Within an optimally tuned hybrid with spin-orbit coupling, Sc₂Sb₃Te₃Br₉ (P31m, No. 157) is found to have a calculated band gap of 2.04 eV.
Within r2SCAN, Zn₃NiS₄ (Pm3̄m, No. 221) is found to have a shear modulus of 60 GPa and a Young's modulus of 150 GPa.
A sheet of WMoS₂Te₂ (Cm, No. 8) (1 layer) was studied in rVV10, where its cleavage energy equals 0.41 J/m².
Within PBEsol, Mg₄AgPd₃Sb₄ (P4̄3m, No. 215) (remark: doubtful) is found to have an energy of mixing from MgPdSb and MgAgSb in the F-43m structure of -5.735 meV/atom.
Within r2SCAN, ScCo₂B₂C (I4/mmm, No. 139) is found to have a magnetic moment of 0.00 μB per atom.
ringwoodite (dimagnesium silicate) was studied in vdW-DF-C09 (remark: doubtful), where its hole mass (harmonic mean over directions) equals 6.830 m_e.
Measurements on KF (Fm-3m) find a cohesive energy of 3.81 eV per atom. Measurements on KF (NaCl type, Fm-3m) find a density of 2.48 g/cm³ (293 K). Within r2SCAN, CsCl-type potassium fluoride is found to have a density of 3.00 g/cm³, an energy above competing phases of 57 meV/atom and a cohesive energy of 3.74 eV/atom.
CsTlPo₂ (I4/mcm, No. 140) was studied in HSE06 with spin-orbit coupling, where its narrowing of HSE06's band gap by spin-orbit coupling equals 0.50 eV.
Pa₃Pt₂Cd₄ (P6̄2m, No. 189) was studied in r2SCAN (remark: the magnetic order is undecided), where its magnetic moment equals 0.00 μB per atom.
Lu₂TaIr₅Si₂ (P4/mbm, No. 127) was studied in PBE, where its volume equals 16.4 Å³ per atom.
Within r2SCAN, harmonic, TlSb(BO₃)₂ (R3̄, No. 148) is found to have a lowest optical phonon at Γ (negative if imaginary) by r2SCAN of 55 cm⁻¹, a highest phonon at Γ without the LO shift by r2SCAN of 1240 cm⁻¹, a lowest phonon among the waves that double the cell (negative if imaginary) by r2SCAN of 38 cm⁻¹, a most imaginary phonon (negative, or 0 if there is none) by r2SCAN of 0 cm⁻¹, a top of the phonon spectrum by r2SCAN of 1379 cm⁻¹ and a mean phonon frequency by r2SCAN of 515 cm⁻¹.
Within r2SCAN+rVV10, ZnCrReO6 (P42nm) is found to have a magnetic moment of 0.00 μB per atom.
Within r2SCAN, L21 NbRu₂Al (at 6 GPa) is found to have a calculated band gap of 0.00 eV.
Within vdW-DF2, L12 TiIr₃ (Pm3̄m, No. 221) is found to have an elastic constant C44 of 174.2 GPa, a Poisson's ratio (Hill average) of 0.267, a longitudinal speed of sound in a polycrystal of 4.917 km/s, a transverse speed of sound in a polycrystal of 2.772 km/s and an elastic Debye temperature of 366.9 K.
In experiments on Li2O (Fm-3m), the volume is 8.23 Å³/atom (diffraction). Within PBEsol, dilithium oxide (Li₂O) (Fm3̄m, No. 225) is found to have a volume of 8.0 Å³ per atom.
FrB3O5 (P212121) was studied in r2SCAN, where its magnetic moment equals 0.00 μB per atom.